Simulation summary

Within DFT (PBEsol), α-MgH₂ (+1% strain along the [110] axis, no transverse cell relaxation) is found to have a calculated band gap of 3.4 eV.
SiBiPo3 [R-3] was studied in r2SCAN+rVV10, where its density equals 8.10 g/cm³, its energy above competing phases equals 14 meV/atom and its cohesive energy equals 3.01 eV/atom.
PbGe5 [I-4m2] was studied in DFT-LDA, where its volume equals 24 Å³ per atom.
Within r2SCAN+rVV10, RaPoO₃ [Imma] is found to have a magnetic moment of 0.0 μB per atom.
Within DFT (PBEsol), YS [Fm3̄m] (lattice parameters set to YSe values) is found to have an elastic constant C44 of 20.60 GPa, a Drude plasma energy (mean over directions) of 6.246 eV, a resistivity times mean free path, ρλ (mean over directions) of 10.79 10⁻¹⁶ Ω m², a Poisson's ratio (Hill average) of 0.264, a longitudinal speed of sound in a polycrystal of 4.806 km/s and a transverse speed of sound in a polycrystal of 2.724 km/s. Experiment gives unstrained YS (Fm-3m) a C44 of 30 GPa, a Poisson's ratio of 0.284 (single crystal, isotropic average of ultrasonic single-crystal elastic constants), a longitudinal speed of sound of 5.794 km/s (single crystal, isotropic average of ultrasonic single-crystal elastic constants) and a transverse speed of sound of 3.181 km/s (single crystal, isotropic average of ultrasonic single-crystal elastic constants).
vacancy-ordered double perovskite Rb2HfBr6 [Fm-3m] was studied in DFT (r2SCAN), where its electronic permittivity by r2SCAN equals 3.31.
Ti₅Sn₂S₁₂ [P2/m] (start: r²SCAN) was studied in G0W0@r2SCAN, where its least direct gap by G0W0 from r2SCAN equals 0.99 eV and its excess of the least direct gap over the band gap by G0W0 from r2SCAN equals 0.00 eV.
Within DFT (r2SCAN), La2AuRuO6 [Pnnm] is found to have a volume of 15 Å³ per atom.
Within DD-RSH-CAM with spin-orbit coupling, AgAlTe₂ [I4̄2d] is found to have a calculated excess of the least direct gap over the band gap by DD-RSH-CAM of 0.00 eV.
Within r2SCAN+rVV10, β-MgMoO4 [C2/m] is found to have a density of 3.86 g/cm³, an energy above competing phases of 18 meV/atom and a cohesive energy of 5.71 eV/atom.
Within DFT (r2SCAN), SrIBrF [I4/mmm] is found to have a calculated least direct gap of 1.21 eV.
Within DFT (r2SCAN), LuRuSi [Pnma] is found to have a volume of 17 Å³ per atom.